DFT results

C$_{11}$H$_{11}$NO$_3$ (P-1) was studied in HSE06, where its calculated least direct gap equals 3.31 eV and its calculated band gap with spin-orbit coupling equals 3.29 eV.
BaB$_2$TeO$_6$ (R-3) was studied in r²SCAN, where its calculated least direct gap equals 3.10 eV and its calculated band gap with spin-orbit coupling equals 3.01 eV.
LaSeF (P63/mmc) was studied in HSE06, where its calculated least direct gap equals 2.62 eV. In the lab, LaSeF (P63/mmc) shows a band gap of 2.81 eV (powder, diffuse reflectance).
Sr$_3$CuNbN$_4$ (Pnna) (spin-restricted) was studied in r²SCAN, where its calculated least direct gap equals 2.00 eV.
Within HSE06, In$_2$IrO$_6$ (P4$_2$/mnm) is found to have a calculated least direct gap of 1.34 eV.
K$_2$SrNpCl$_8$ (P2/m) was studied in HSE06, where its calculated least direct gap equals 2.35 eV.
CuTaO3 (C2/m) was studied in PBEsol, where its calculated least direct gap equals 1.64 eV. As measured, CuTaO3 (R-3c) has a band gap of 2.23 eV (powder, diffuse reflectance).
Within r2SCAN+rVV10, C8H8Br2F2 (P21/c) is found to have a calculated least direct gap of 5.04 eV.
Within HSE06, Al$_2$Ge$_2$O$_7$ (C2/c) is found to have a calculated least direct gap of 5.62 eV.
K$_6$AuI$_5$ (C2/m) was studied in r2SCAN+rVV10, where its calculated least direct gap equals 4.28 eV and its calculated band gap with spin-orbit coupling equals 4.05 eV.
Within r2SCAN+rVV10, MgCdIn$_2$Cl$_6$ (P4mm) is found to have a calculated least direct gap of 3.21 eV.
K$_2$Np$_3$TiO$_{12}$ (R-3m) was studied in HSE06, where its calculated least direct gap equals 3.38 eV.
Sr2ZnCoO4 (Pmc21) was studied in r2SCAN+U, where its calculated least direct gap equals 2.49 eV.
HgNi$_2$Br$_6$ (P-31m) was studied in HSE06, where its calculated least direct gap equals 3.39 eV and its calculated band gap with spin-orbit coupling equals 3.25 eV.
NaCa$_4$(BO$_3$)$_3$ (Ama2) was studied in HSE06, where its calculated least direct gap equals 5.91 eV and its calculated band gap with spin-orbit coupling equals 5.91 eV.
Sr$_2$HgO$_2$I$_2$ (C2/m) was studied in r2SCAN+rVV10, where its calculated least direct gap equals 3.65 eV and its calculated band gap with spin-orbit coupling equals 3.12 eV.
Rb$_4$MgH$_6$ (P4/mnc) was studied in HSE06, where its calculated least direct gap equals 3.18 eV and its calculated band gap with spin-orbit coupling equals 3.11 eV.
InAlTeO$_6$ (P-31c) was studied in HSE06, where its calculated least direct gap equals 4.09 eV, its calculated band gap with spin-orbit coupling equals 3.95 eV and its calculated least direct gap with spin-orbit coupling equals 4.09 eV.
Within HSE06, LuAgTe$_2$ (P-3m1) is found to have a calculated least direct gap of 2.00 eV, a calculated band gap with spin-orbit coupling of 0.92 eV and a calculated least direct gap with spin-orbit coupling of 1.80 eV.
ZnC$_6$H$_2$O$_4$N$_2$·2H$_2$O (P-1) was studied in HSE06, where its calculated least direct gap equals 3.80 eV and its calculated band gap with spin-orbit coupling equals 3.61 eV.
Ca$_2$ZnTiO$_5$ (Pnma) was studied in HSE06, where its calculated least direct gap equals 3.44 eV.
NaTl$_2$Cu$_2$F$_7$ (I4/mmm) was studied in HSE06, where its calculated least direct gap equals 3.71 eV.
Within r2SCAN+U, ZnFe3O(PO4)3 (P21/m) is found to have a calculated least direct gap of 2.41 eV.
Co$_3$(AsO$_4$)$_2$ (P2$_1$/c) was studied in HSE06, where its calculated least direct gap equals 3.66 eV.